crystal & space group & system & theory & result & experiment \\
\hline
CoPd & R-3m & at 12 GPa & r2SCAN & total magnetic moment per atom 1.10 Bohr magnetons per atom & CoPd (alloy, Fm-3m) at ambient pressure: saturation moment per atom 1.165 μB (magnetic induction) \\
δ′-Al$_3$Li & - & - & vdW-DF3-opt2 & polycrystalline shear modulus G 43.1 GPa; Young's modulus of a randomly oriented polycrystal 106 GPa; polycrystalline Poisson's ratio ν 0.226; C11 134 GPa; C12 29.4 GPa; C13 29.4 GPa & - \\